Pb3Cl5F (Imm2) by DFT-HSE06 => computed smallest direct band-gap energy Eg,dir 4.52 eV, ρ_calc 5.31 g cm⁻³, formation energy ΔEcp relative to the most competing phases 38 meV per atom
Bi2Sb2Te2S (R-3m, #166) by rev-vdW-DF2 => cell volume per atom 31.5 Å³/atom
WC-type NbN (P-6m2) by PET-OMat-S (machine-learned potential) => E_form -1.15 eV per atom [observed: NbN (phase not stated): formation enthalpy = -235.1 kJ/mol (298 K)]
Bi2IBr (C2/m, #12) by r²SCAN+rVV10 => E_form -0.43 eV per atom
calcium platinum hydride CaPtH3 (Pm-3m, #221) by DFT-PBE => cell volume per atom 10.5 Å³/atom
stumpflite (PtSb) by PET-MAD-S 1.6 (machine-learned potential) => minimum optical phonon frequency ω_min at the Γ point (imaginary modes negative) 50.34 1/cm
CaIn2Sn intermetallic (P4/mmm, #123) by DFT-r2SCAN => E_form -0.41 eV per atom
CuLaOTe (P4/nmm, #129) by DFT-r2SCAN => E_form -2.08 eV per atom
Li2ZnSiTe4 (I-42m) by r²SCAN, of the electrons alone, at long wavelengths => Δn 0.141, refractive index 2.556
cesium rubidium strontium bromide CsRbSr2Br6 (R32, #155) by DFT-r2SCAN => ρ_calc 3.56 g cm⁻³, formation energy ΔEcp relative to the most competing phases 20 meV per atom, cohesive energy 3.56 eV per atom
NaLuS2 (R-3m) by derived from a calculation of effective masses (r²SCAN on HSE06's structure, without spin-orbit coupling) => max(me*, mh*)/min(me*, mh*) from r2SCAN mean effective masses 1.58
NaSbS2 (R-3m, #166) by DFT-r2SCAN => E_form -0.75 eV per atom
SrCaZn2 intermetallic (Pmmn, #59) by DFT-r2SCAN => cell volume per atom 28.8 Å³/atom
nickel vanadium oxide NiVO3 (C2/m, #12) by DFT-r2SCAN => saturation magnetisation μ_0M_s 0.00 T, min(E_non-FM) − EFM -18 meV per magnetic atom
IrPt2Be2Zn (P4/mmm) by DFT-PBEsol => cell volume per atom 11.9 Å³/atom
ZnSe on Ga3InAs4 at −0.5% strain, cation first by VASP (PBE) (remark: positive if it keeps its carrier in the second material) => valence-band offset ΔEv 0.959 eV, conduction-band discontinuity ΔEC 0.0977 eV
Li2AuGe (F-43m) by DFT-PBEsol => room-temperature resistivity 12.0 micro-ohm cm
B2 CuPd (Pm-3m, #221) by PET-OMAD-S (machine-learned potential) => GH 47.60 GPa, Young's modulus (Voigt–Reuss–Hill average) 130.5 GPa, C11 184.9 GPa, C12 159.4 GPa, C44 105.3 GPa, Poisson's ratio (Hill) 0.370
cubic GaN by vdW-DF2 => cell volume per atom 12.7 Å³/atom [observed: GaN (P63mc): volume = 11.52 Å³/atom (diffraction)]
titanium tungsten carbide TiWC (P3m1, #156) by DFT-PBEsol => a-axis lattice constant 2.982 Å, unit-cell edge length c 4.791 Å, ρ_calc 10.97 g cm⁻³, mean distance to the closest neighbouring atom 2.103 Å
cadmium telluride CdTe by PBE+SOC => average electron effective mass 0.05 m0 [observed: electron mass = 0.096 m_e]
MgFe3O10P2 (P21/m, #11) by r²SCAN+U => maximum local magnetic moment 3.91 Bohr magnetons, saturation magnetisation μ_0M_s 0.00 T, min(E_non-FM) − EFM -80 meV per magnetic atom
Cu7Sb (I4/mmm) by DFT-r2SCAN => ρ_calc 9.13 g cm⁻³, formation energy ΔEcp relative to the most competing phases 69 meV per atom, cohesive energy 3.66 eV per atom, electronic DOS g(EF) 0.29 per eV per atom
SrAlSn (P63mc) by DFT-PBEsol => Allen–Dynes logarithmic average frequency 9.8 meV, λL (clean limit) 68 nm, ξ0 (clean limit) 498 nm, relative width of the superconducting gap distribution on the Fermi surface 58 %, λ⟨ω²⟩ 105 meV², thermodynamic critical field Hc at 0 K 7 mT